With GFN1-xTB (tight binding), we obtain for ReMo2TiS8 (space group Imm2) (remark: doubtful: it relaxed to a cell whose proportions differ from the given one's by over 8%) a lowest optical phonon at the zone centre (negative if imaginary) of 17.30 cm⁻¹.
Calculations on rocksalt strontium monosulfide (uniaxial strain ∥ [111]: +1.2%) with PBEsol yield a lowest optical phonon at the zone centre (negative if imaginary) of 182.6 cm⁻¹, a mean lattice thermal conductivity at 300 K of 11.97 W/(m K), a lattice thermal conductivity across the c axis at 300 K of 11.97 W/(m K), a lattice thermal conductivity along the c axis at 300 K of 11.97 W/(m K) and a mean lattice thermal conductivity at 300 K with a single isotope of each element of 12.07 W/(m K).
Calculations on A15 V3Sb (space group Pm-3n) with PBE yield a lowest optical phonon at the zone centre (negative if imaginary) of 104.0 cm⁻¹.
Calculations on CrB-type calcium monosilicide (ε_biax = +1.6% in the (001) plane) with r²SCAN yield a lowest optical phonon at the zone centre (negative if imaginary) of 137.9 cm⁻¹, an electron-phonon coupling constant λ of 0.268 and an electrons' mean free path at 300 K of 8.805 nm.
Calculations on ordered PbZr0.5Ti0.5O3 (space group Amm2) with PBEsol yield a lowest optical phonon at the zone centre (negative if imaginary) of -57.83 cm⁻¹.
Calculations on VTa2N3 (space group P-6m2) with r²SCAN yield a lowest optical phonon at the zone centre (negative if imaginary) of 131.5 cm⁻¹.
Calculations on B2 PdCu (space group Pm-3m) (+2.4% biaxial strain in the (001) plane) with PBE yield a lowest optical phonon at the zone centre (negative if imaginary) of 191.8 cm⁻¹.
Calculations on WMoCAl (space group P3m1) with PBEsol yield a lowest optical phonon at the zone centre (negative if imaginary) of 161.0 cm⁻¹, a resistivity from phonons at 300 K (in the basal plane) of 24.47 μΩ cm, a resistivity from phonons at 300 K (along c) of 78.55 μΩ cm, an electron-phonon coupling constant λ of 0.566 and an electrons' mean free path at 300 K of 4.622 nm.
With PET-MAD-S 1.6 (machine-learned potential), we obtain for Zr2Ge2PF (space group P4mm) a lowest optical phonon at the zone centre (negative if imaginary) of -90.16 cm⁻¹.
Calculations on PbCs2F6 (space group Fm-3m) with PET-MAD-S 1.6 (machine-learned potential) yield a lowest optical phonon at the zone centre (negative if imaginary) of 61.22 cm⁻¹.
Calculations on Ca2Y2CBi2 (space group P-6m2) with PET-MAD-S 1.6 (machine-learned potential) yield a lowest optical phonon at the zone centre (negative if imaginary) of 54.76 cm⁻¹.
With PET-OMat-S (machine-learned potential), we obtain for InBN2 (space group P-4m2) a lowest optical phonon at the zone centre (negative if imaginary) of 238.4 cm⁻¹.
With LDA, we obtain for GaBAsSb (space group R3m) a lowest optical phonon at the zone centre (negative if imaginary) of 73.35 cm⁻¹.
With PBEsol, we obtain for Sr3NBi (space group Pm-3m) a lowest optical phonon at the zone centre (negative if imaginary) of 64.07 cm⁻¹, a mean lattice thermal conductivity at 300 K of 2.692 W/(m K) and a mean lattice thermal conductivity at 300 K with a single isotope of each element of 2.697 W/(m K).
Calculations on ordered Sc0.5Al0.5N (space group P3m1) (ε_biax = +0.8% in the (0001) plane) with PBEsol yield a lowest optical phonon at the zone centre (negative if imaginary) of 217.4 cm⁻¹.
With PBEsol, we obtain for rocksalt columbium carbide (uniaxial strain ∥ [110]: +2.4%) a lowest optical phonon at the zone centre (negative if imaginary) of 514.2 cm⁻¹, an electron-phonon coupling constant λ of 0.851 and an electrons' mean free path at 300 K of 3.787 nm. Experimentally, unstrained NbC (Fm-3m) has an electron–phonon coupling constant of 0.72.
Calculations on ordered Hf0.5Ti0.5O2 (space group I4_1/amd) with PBEsol yield a lowest optical phonon at the zone centre (negative if imaginary) of 106.3 cm⁻¹, a mean lattice thermal conductivity at 300 K of 2.276 W/(m K), a lattice thermal conductivity across the c axis at 300 K of 2.085 W/(m K), a lattice thermal conductivity along the c axis at 300 K of 2.659 W/(m K) and a mean lattice thermal conductivity at 300 K with a single isotope of each element of 2.279 W/(m K).
With PET-OMAD-S (machine-learned potential), we obtain for hcp elemental magnesium (ε_biax = +3% in the (10-10) plane) a lowest optical phonon at the zone centre (negative if imaginary) of 119.6 cm⁻¹.
Calculations on Mo2WNb (space group Cmmm) with PBEsol yield a lowest optical phonon at the zone centre (negative if imaginary) of 97.62 cm⁻¹, an electron-phonon coupling constant λ of 0.255 and an electrons' mean free path at 300 K of 19.05 nm.
With PET-OMat-S+D3(BJ) (machine-learned potential), we obtain for 2H-stannic sulfide (space group P-3m1) (pressurized to 1.5 GPa) a lowest optical phonon at the zone centre (negative if imaginary) of 206.4 cm⁻¹.
With PET-MAD-S 1.6 (machine-learned potential), we obtain for RuIrPtCu (space group P3m1) a lowest optical phonon at the zone centre (negative if imaginary) of 57.30 cm⁻¹.
Calculations on magnesium germanium nitride (space group R-3m) with PET-OMAD-S (machine-learned potential) yield a lowest optical phonon at the zone centre (negative if imaginary) of 212.2 cm⁻¹.
Calculations on ordered GaP0.5As0.5 (space group P-4m2) with PBE yield a lowest optical phonon at the zone centre (negative if imaginary) of 69.89 cm⁻¹.
Calculations on K2PdC2 (space group P-3m1) (+0.5% uniaxial strain along [0001]) with PBEsol yield a lowest optical phonon at the zone centre (negative if imaginary) of 52.91 cm⁻¹ and a lattice thermal conductivity across the c axis at 300 K of 1.912 W/(m K).
Calculations on half-Heusler titanium cobalt antimonide (space group F-43m) (ε_biax = +2.4% in the (001) plane) with PBEsol yield a lowest optical phonon at the zone centre (negative if imaginary) of 213.4 cm⁻¹, a mean electronic relative permittivity of 20.47, a mean lattice thermal conductivity at 300 K of 19.50 W/(m K), a lattice thermal conductivity across the c axis at 300 K of 18.55 W/(m K), a lattice thermal conductivity along the c axis at 300 K of 21.39 W/(m K) and a mean lattice thermal conductivity at 300 K with a single isotope of each element of 20.02 W/(m K). When unstrained TiCoSb (F-43m) is measured, the thermal conductivity is 12 W/(m K) (300 K) and the thermal conductivity is 19 W/(m K) (polycrystal, 295 K). When unstrained TiCoSb (half-Heusler, F-43m) is measured, the thermal conductivity is 24 W/(m K) (298 K).
Calculations on gamma-titanium monoaluminide (space group P4/mmm) (ε_biax = +1.5% in the (001) plane) with PBEsol yield a lowest optical phonon at the zone centre (negative if imaginary) of 272.6 cm⁻¹, a resistivity from phonons at 300 K (in the basal plane) of 17.22 μΩ cm, a resistivity from phonons at 300 K (along c) of 28.94 μΩ cm, an electron-phonon coupling constant λ of 0.431 and an electrons' mean free path at 300 K of 5.088 nm. Experiment gives unstrained TiAl (phase not stated) a resistivity of 48.5 μΩ cm (fused sample).
Calculations on CuW2Ta (space group F-43m) with PET-OMAD-S (machine-learned potential) yield a lowest optical phonon at the zone centre (negative if imaginary) of 111.4 cm⁻¹.
With PBEsol, we obtain for ordered AlAs0.5Sb0.5 (space group P-4m2) a lowest optical phonon at the zone centre (negative if imaginary) of 73.25 cm⁻¹.
With WC, we obtain for PtCs2C2 (space group P-3m1) a lowest optical phonon at the zone centre (negative if imaginary) of 29.67 cm⁻¹.
With PBEsol, we obtain for anti-CdI2-type disilver monofluoride (+2% axial strain along [1-100] at fixed cross-section) a lowest optical phonon at the zone centre (negative if imaginary) of 79.34 cm⁻¹, an electron-phonon coupling constant λ of 0.307 and an electrons' mean free path at 300 K of 14.46 nm.
Calculations on dipotassium tetrabromopalladate (space group P4/mmm) with PBEsol yield a lowest optical phonon at the zone centre (negative if imaginary) of 47.66 cm⁻¹.
With MACE-MPA-0 (machine-learned potential), we obtain for ordered BaCd0.5Hg0.5Se2 (space group Pmn2_1) a lowest optical phonon at the zone centre (negative if imaginary) of 20.38 cm⁻¹.